## DyGdLi2F8 (I-4)
r2SCAN meta-GGA results
valence-band hole effective mass within the ab plane: 24 m_e
c-axis hole mass mh,c: 21 m_e

## InRh5Sc6 (Immm)
r2SCAN meta-GGA results
number of electrons in occupied 5p states per In atom: 2.6
normalized first moment of the occupied In 5p projected density of states about EF: -2.69 eV

## BiScWO6 (P-31c), (10-10) surface, ending in Sc (out of ScW) over 2 O, 2 O, W (out of ScW) and 2 O
r2SCAN meta-GGA results
vertical relaxation of surface scandium (negative towards the centre of the slab): -0.21 Å

## Sr5Si3H (I4/mcm)
r2SCAN meta-GGA results
volume: 28.4 Å^3/atom

## Y2GeO5 (P21/c), holes
HSE06+SOC results
S (300 K, doping 1e+18 cm⁻³): 716 μV/K
S (300 K, doping 1e+19 cm⁻³): 518 μV/K
S (300 K, doping 1e+20 cm⁻³): 319 μV/K
S (300 K, doping 1e+21 cm⁻³): 119 μV/K

## Ti4Ag2O9 (P-1)
DFT (PBEsol) results
bulk modulus: 77 GPa

## HfSi2 on Si(001), with segregated S
r²SCAN with HSE06 band edges results
remark: this method failed its lab check
electron injection barrier: 0.36 eV
hole injection barrier: 0.76 eV

## In2CoCuSe5 (P1)
r²SCAN+rVV10 results
volume: 23.1 Å^3/atom

## PuMnKCl6 (P-31c)
r²SCAN+U+rVV10 shifted to the HSE06 gap results
ordinary refractive index at 589 nm: 1.68
n (E ∥ c, λ = 589 nm): 1.64

## SnFe5U (Pnma)
r2SCAN meta-GGA results
DOS at EF with SOC: 0.73 per eV per atom

## NiLuC2 (Amm2)
HSE06+D3 results
a-axis length: 3.401 Å
lattice constant b: 4.417 Å
cell length c: 5.900 Å
measured: a = 3.45, b = 4.479, c = 5.986 Å (295 K, powder X-ray diffraction, on the paper's own axes)

## AlAs, Si(Al)–Te(As)
r2SCAN meta-GGA results
pair binding energy for Si(Al)^{+1} + Te(As)^{+1} ⇌ (Si(Al)–Te(As))^{+2} (positive means attraction): -0.55 eV

## TbTl2KBr6 (R3)
r²SCAN+rVV10 results
remark: 4f levels left out
distance to the convex hull: 35 meV atom⁻¹
D_calc: 4.95 g cm⁻³
heat of formation with spin-orbit effects included: -1.590 eV/atom

## RhRb5TeO2 (P4/mmm)
r2SCAN meta-GGA results
D_calc: 3.747 g cm⁻³
mean distance to the closest neighbouring atom: 2.639 Å
a-axis length: 5.706 Å
cell length c: 9.391 Å
mean bond length between the Te site and its 12 nearest neighbours: 3.901 Å

## Sc2CaS4 (Pnma), point defect V(S), growth environment most conducive to this defect, lattice site 4c (0.47, 0.25, 0.28)
r²SCAN with HSE06 band edges results
remark: further charges may be stable
formation energy with the Fermi level at midgap: 0.63 eV

## Nb3LiO5F6 (C2/c), (001) facet
r2SCAN meta-GGA results
surface energy per unit area: 0.22 J/m2

## Zn2BeSTe2 (P63mc)
HSE06 hybrid DFT results
ΔHf: -0.66 eV/atom

## CuAgTl2Cl5 (Cmc21)
r²SCAN+U+rVV10 results
DOS at EF with SOC: 0.54 per eV per atom

## RbKAuAs (Ama2)
r²SCAN+rVV10 results
calculated VBM–CBM gap: 1.25 eV

## Pd
r2SCAN meta-GGA results
volume: 14.9 Å^3/atom
measured: volume 14.71 Å³/atom (diffraction)

## GaCo2La2C (Immm)
r2SCAN meta-GGA results
remark: metallic, and in good metals electrons carry most of the heat
bulk modulus divided by modulus of rigidity: 2.94
speed of longitudinal sound waves: 4.31 km s⁻¹
vt: 2.08 km s⁻¹
average sound velocity: 2.34 km s⁻¹
TD: 262 K
minimum lattice thermal conductivity: 0.66 W/m·K

## orthorhombic TaLaO4
DFT (PBEsol) results
softest optical mode frequency at q = 0 (negative if unstable): 57.21 cm⁻¹

## Al2PdY (Cmcm)
r2SCAN meta-GGA results
mean Bader basin volume V_Bader of Y: 16.0 Å3
mean Bader basin volume V_Bader of Pd: 31.3 Å3
mean Bader basin volume V_Bader of Al: 14.4 Å3

## NpRbCl4 (C2/c)
r²SCAN+rVV10 results
distance to the convex hull: 110 meV atom⁻¹
cohesive energy (E_coh): 4.21 eV/atom
D_calc: 4.13 g cm⁻³
heat of formation with spin-orbit effects included: -2.339 eV/atom